Rb (Im-3m) | GGA-PBEsol (remark: doubtful) | mean coefficient of linear thermal expansion at room temperature 68.97 ppm/°C | Grüneisen constant γ at room temperature 1.254 | isobaric heat capacity C_p at room temperature 27.51 J/(mol K) | S_298.15 74.51 J/(mol K) [measured: linear thermal expansion coefficient = 90 10⁻⁶/K (295 K), Grüneisen parameter = 1.48 (298 K, from expansion, compressibility and heat capacity), heat capacity = 31 J/(mol K) (298 K), standard entropy = 76.2 J/(mol K) (bcc, 298 K, marked uncertain)]
rock-salt ZrC (#225) | GGA-PBEsol | mean coefficient of linear thermal expansion at room temperature 5.392 ppm/°C | Grüneisen constant γ at room temperature 1.561 | isobaric heat capacity C_p at room temperature 37.94 J/(mol K) | S_298.15 33.04 J/(mol K) [measured: linear thermal expansion coefficient = 6.6 10⁻⁶/K (polycrystal, 298 to 1273 K), heat capacity = 38 J/(mol K), standard entropy = 33.3 J/(mol K) (cubic, 298 K)]
AlP (#119) | GGA-PBEsol | mean coefficient of linear thermal expansion at room temperature 2.892 ppm/°C | Grüneisen constant γ at room temperature 0.450 | isobaric heat capacity C_p at room temperature 41.30 J/(mol K) | S_298.15 42.48 J/(mol K) [measured: AlP (F-43m): linear thermal expansion coefficient = 4.5 10⁻⁶/K (300 K), heat capacity = 10 cal/(mol K) (298 K); AlP (zincblende, F-43m): standard entropy = 47.3 J/(mol K) (298.15 K)]
K3RbH4 (#221) | GGA-PBEsol (remark: doubtful) | mean coefficient of linear thermal expansion at room temperature 37.87 ppm/°C | Grüneisen constant γ at room temperature 1.167 | isobaric heat capacity C_p at room temperature 159.60 J/(mol K) | S_298.15 216.64 J/(mol K)
AlB2-type HfB2 (P6/mmm) | GGA-PBEsol | mean coefficient of linear thermal expansion at room temperature 4.733 ppm/°C | Grüneisen constant γ at room temperature 1.379 | isobaric heat capacity C_p at room temperature 48.30 J/(mol K) | S_298.15 41.61 J/(mol K) [measured: linear thermal expansion coefficient = 5.5 10⁻⁶/K (ceramic, mean up to the given temperature), heat capacity = 49.45 J/(mol K) (AlB2 type), standard entropy = 10.2 cal/(mol K) (298 K)]
NaH (Fm-3m), at 12 GPa | GGA-PBE | mean coefficient of linear thermal expansion at room temperature 10.58 ppm/°C | Grüneisen constant γ at room temperature 0.894 | isobaric heat capacity C_p at room temperature 28.74 J/(mol K) | S_298.15 29.10 J/(mol K) [measured: NaH (Fm-3m) at ambient pressure: linear thermal expansion coefficient = 64 10⁻⁶/K (300 to 673 K), heat capacity = 36.4 J/(mol K) (298.15 K, evaluated compilation), standard entropy = 40 J/(mol K) (298.15 K, evaluated compilation)]
geikielite (TiMgO3) | PET-OMAD-S (machine-learned potential) | mean coefficient of linear thermal expansion at room temperature 8.728 ppm/°C | Grüneisen constant γ at room temperature 1.438 | isobaric heat capacity C_p at room temperature 93.70 J/(mol K) | S_298.15 76.45 J/(mol K) [measured: linear thermal expansion coefficient = 9.2 10⁻⁶/K (313 to 673 K, commercial dielectric ceramic grade), heat capacity = 91.19 J/(mol K) (298 K), standard entropy = 74.56 J/(mol K) (298.15 K, low-temperature calorimetry)]
ZnK4AsP (#160) | PET-OMAD-S (machine-learned potential) | mean coefficient of linear thermal expansion at room temperature 30.07 ppm/°C | basal-plane linear expansion coefficient α_⊥ at room temperature 40.96 ppm/°C | linear thermal expansion coefficient parallel to the c axis at room temperature 8.278 ppm/°C | Grüneisen constant γ at room temperature 1.288 | isobaric heat capacity C_p at room temperature 174.37 J/(mol K) | S_298.15 307.02 J/(mol K)
antifluorite Li2S (#225) | GGA-PBEsol | mean coefficient of linear thermal expansion at room temperature 21.72 ppm/°C | Grüneisen constant γ at room temperature 1.213 | isobaric heat capacity C_p at room temperature 63.78 J/(mol K) | S_298.15 58.86 J/(mol K) [measured: standard entropy = 61 J/(mol K) (298 K)]
rock-salt SnTe (Fm-3m), at 1.5 GPa | PET-OMAD-S (machine-learned potential) | mean coefficient of linear thermal expansion at room temperature 15.23 ppm/°C | Grüneisen constant γ at room temperature 1.682 | isobaric heat capacity C_p at room temperature 50.24 J/(mol K) | S_298.15 97.22 J/(mol K) [measured: SnTe (Fm-3m) at ambient pressure: linear thermal expansion coefficient = 18.6 10⁻⁶/K (313 to 673 K, high-temperature X-ray diffraction), heat capacity = 51.5 J/(mol K) (298.15 K), standard entropy = 98.7 J/(mol K) (298 K)]
bcc Mo | GGA-PBEsol | mean coefficient of linear thermal expansion at room temperature 4.980 ppm/°C | Grüneisen constant γ at room temperature 1.643 | isobaric heat capacity C_p at room temperature 23.79 J/(mol K) | S_298.15 28.83 J/(mol K) [measured: linear thermal expansion coefficient = 5 10⁻⁶/K (polycrystal, 298 to 373 K, dilatometry), Grüneisen parameter = 1.63 (bcc), heat capacity = 24.5 J/(mol K) (A2, 273 to 373 K), standard entropy = 6.83 cal/(mol K) (298 K, low-temperature calorimetry)]
rock-salt ScAs (#225) | PET-OMAD-S (machine-learned potential) | mean coefficient of linear thermal expansion at room temperature 11.29 ppm/°C | Grüneisen constant γ at room temperature 1.548 | isobaric heat capacity C_p at room temperature 47.22 J/(mol K) | S_298.15 60.12 J/(mol K)
Ti3SiRu4 (#229) | GGA-PBEsol | mean coefficient of linear thermal expansion at room temperature 6.581 ppm/°C | Grüneisen constant γ at room temperature 1.780 | isobaric heat capacity C_p at room temperature 182.08 J/(mol K) | S_298.15 199.60 J/(mol K)
Cd2SeS (Cm) | PET-OMAD-S (machine-learned potential) | mean coefficient of linear thermal expansion at room temperature 3.844 ppm/°C | Grüneisen constant γ at room temperature 0.428 | isobaric heat capacity C_p at room temperature 94.72 J/(mol K) | S_298.15 160.36 J/(mol K)
W2CaSrO8 (#82) | PET-OMAD-S (machine-learned potential) | mean coefficient of linear thermal expansion at room temperature 12.34 ppm/°C | Grüneisen constant γ at room temperature 1.183 | isobaric heat capacity C_p at room temperature 232.9 J/(mol K) | S_298.15 276.7 J/(mol K)
InSc2Na3S6 (#12) | PET-OMAD-S (machine-learned potential) | mean coefficient of linear thermal expansion at room temperature 17.21 ppm/°C | Grüneisen constant γ at room temperature 1.346 | isobaric heat capacity C_p at room temperature 283.0 J/(mol K) | S_298.15 360.2 J/(mol K)
L12 Sn3La (#221) | GGA-PBEsol | mean coefficient of linear thermal expansion at room temperature 16.88 ppm/°C | Grüneisen constant γ at room temperature 2.062 | isobaric heat capacity C_p at room temperature 102.84 J/(mol K) | S_298.15 190.92 J/(mol K) [measured: linear thermal expansion coefficient = 18.8 10⁻⁶/K (293 K)]
Ti3ZrN4 (#221) | GGA-PBEsol | mean coefficient of linear thermal expansion at room temperature 6.890 ppm/°C | Grüneisen constant γ at room temperature 1.861 | isobaric heat capacity C_p at room temperature 155.20 J/(mol K) | S_298.15 132.80 J/(mol K)
VTa (#221) | PET-OMAD-S (machine-learned potential) | mean coefficient of linear thermal expansion at room temperature 8.547 ppm/°C | Grüneisen constant γ at room temperature 1.685 | isobaric heat capacity C_p at room temperature 48.32 J/(mol K) | S_298.15 73.62 J/(mol K)
rock-salt BaTe (Fm-3m) | PET-OMAD-S (machine-learned potential) | mean coefficient of linear thermal expansion at room temperature 17.84 ppm/°C | Grüneisen constant γ at room temperature 1.657 | isobaric heat capacity C_p at room temperature 50.58 J/(mol K) | S_298.15 101.98 J/(mol K) [measured: standard entropy = 99.6 J/(mol K) (298 K)]
CsCl-type TlCa | GGA-PBEsol | mean coefficient of linear thermal expansion at room temperature 21.02 ppm/°C | Grüneisen constant γ at room temperature 1.570 | isobaric heat capacity C_p at room temperature 50.90 J/(mol K) | S_298.15 96.26 J/(mol K)
rock-salt KF | GGA-PBE | mean coefficient of linear thermal expansion at room temperature 35.92 ppm/°C | Grüneisen constant γ at room temperature 1.616 | isobaric heat capacity C_p at room temperature 49.96 J/(mol K) | S_298.15 68.86 J/(mol K) [measured: linear thermal expansion coefficient = 31 10⁻⁶/K (rock-salt), Grüneisen parameter = 1.45 (298 K, thermal expansion), heat capacity = 49 J/(mol K) (298 K), standard entropy = 66.57 J/(mol K) (298 K)]
Li4BrCl3 (Pm-3m) | GGA-PBEsol | mean coefficient of linear thermal expansion at room temperature 45.95 ppm/°C | Grüneisen constant γ at room temperature 2.054 | isobaric heat capacity C_p at room temperature 200.88 J/(mol K) | S_298.15 251.04 J/(mol K)
cubic GaSb, at 2 GPa | GGA-PBEsol | mean coefficient of linear thermal expansion at room temperature 4.554 ppm/°C | Grüneisen constant γ at room temperature 0.589 | isobaric heat capacity C_p at room temperature 47.48 J/(mol K) | S_298.15 76.32 J/(mol K) [measured: GaSb (F-43m) at ambient pressure: Grüneisen parameter = 0.75 (high-temperature value, thermal expansion), heat capacity = 48.5 J/(mol K) (298.15 K), standard entropy = 76.1 J/(mol K) (298 K); GaSb (cubic, F-43m) at ambient pressure: linear thermal expansion coefficient = 6.1 10⁻⁶/K (single crystal, 300 K)]